First-principles data

N2SiSr (P2_1/c), conduction-band electrons
functional: r2SCAN with spin–orbit coupling
peak thermoelectric power factor per relaxation time at 300 K for a thermopower magnitude of 100 μV/K or more: 3.3 ×10¹⁰ W/(m K² s)

Sc(0001) on CaF2(111)
functional: r2SCAN+rVV10
equilibrium interfacial distance d_0: 2.04 Å

B4FeHf (Cmmm)
functional: DFT-PBEsol
Debye temperature from elastic constants: 778.8 K

As3Pr4Se (Cmmm)
functional: DFT-r2SCAN
average volume per atom: 28.1 Å³ per atom

GaS/MoTeS heterobilayer
functional: r2SCAN+rVV10
interlayer binding energy: 15.1 meV Å⁻²
interlayer distance d: 3.42 Å
interlayer dipole step: -0.0965 eV

rock-salt thorium monocarbide
functional: rev-vdW-DF2
ΔE_f: -0.36 eV atom⁻¹
experiment: formation enthalpy = -123.8 kJ/mol (298 K, standard enthalpy of formation)

C9H6N12S4Zn4 (R3m)
functional: r2SCAN+rVV10
distance to the convex hull: 216 meV/atom
cohesive energy (E_coh): 4.68 eV atom⁻¹
density ρ: 2.45 g/cm³

P3121 Se(10-10) on Cmc21 Si2N2O(010)
functional: r2SCAN+rVV10 with HSE06 band edges
valence-band offset (Se minus Si2N2O): 1.31 eV
conduction-band offset (Se minus Si2N2O): -3.76 eV

RbLiCe2S4 (Cmcm), at 300 K
functional: r2SCAN+rVV10
cutoff frequency for 50% of the phonon heat transport in 100 nm grains: 52 cm^-1
cutoff frequency for 90% of the phonon heat transport in 100 nm grains: 129 cm^-1

Ca2Sb2Sr (P-3m1), T/K = 600
functional: r2SCAN+rVV10
median MFP of heat-carrying phonons: 13 nm
thermal-conductivity-weighted median phonon group velocity: 2.1 km/s
median lifetime of the phonons responsible for heat conduction: 5.3 ps

Na2O6PtSe2 (C2/m)
functional: DFT-r2SCAN
hole effective mass along the b axis: 2.5 m_0

AuBa2LiSb2 (P-6m2)
functional: r2SCAN+rVV10
theoretical E_gap with SO coupling: 0.00 eV

Si2Zr3 (P4/mbm)
functional: DFT-r2SCAN
real part of the relative permittivity at 633 nm: 2.8
imaginary dielectric function ε_2(633 nm): 19

Mo2NiO6 (P4_2/mnm)
functional: DFT-HSE06
maximum local moment m_max: 1.65 Bohr magnetons
saturation magnetisation μ_0M_s: 0.00 T
energetic preference for ferromagnetism over the lowest-lying alternative ordering: -7 meV per magnetic atom

BaCuFSe (P4/nmm), V_F defect
functional: r2SCAN with HSE06 band edges
E_ZPL (hole capture, initial charge 0): 1.67 eV
Franck-Condon shift d_FC for capture of a hole by a center of charge 0: 0.53 eV
average vibrational quantum for hole capture by a center of charge 0: 20 meV
Huang–Rhys factor (lower bound) for hole capture in the 0 charge state: 26.8
classical NMP hole-capture barrier (initial charge state 0): 0.60 eV
emission peak energy for radiative hole capture in charge state 0: 1.14 eV

α-thorium disilicide
functional: DFT-r2SCAN
theoretical E_gap with SO coupling: 0.00 eV
experiment: band gap = 0 eV (ThSi2 type (tI12), a metal, no gap)